{"compound": "D03 Ni₃Sn", "method": "DFT (r2SCAN)", "volume per atom [Å³ per atom]": 12.6, "experiment": "volume 13.37 Å³/atom (diffraction)"}
{"compound": "LaYMg", "space_group": "C2/m", "method": "DFT (r2SCAN)", "volume per atom [Å³ per atom]": 31.6}
{"compound": "monoclinic Na₄Cu₃FeO₈", "space_group": "#12", "method": "r2SCAN+U", "volume per atom [Å³ per atom]": 10.9}
{"compound": "tetragonal MgAg₂SnSe₄", "space_group": "#121", "method": "AM05", "volume per atom [Å³ per atom]": 27.0}
{"compound": "triclinic Li₂ScTlS₂Se₂", "space_group": "#1", "system": "ε_[010] = -2.25%, uniaxial", "method": "hybrid DFT (HSE06)", "volume per atom [Å³ per atom]": 24.9}
{"compound": "rhombohedral Mg₃ZrFe₈", "space_group": "#160", "method": "DFT (r2SCAN)", "volume per atom [Å³ per atom]": 14.5}
{"compound": "CaEuAu2In4", "space_group": "Amm2", "method": "DFT (r2SCAN)", "volume per atom [Å³ per atom]": 24.1}
{"compound": "hexagonal Ga₆ThTe₈", "space_group": "#194", "method": "r2SCAN+D4", "volume per atom [Å³ per atom]": 32.0}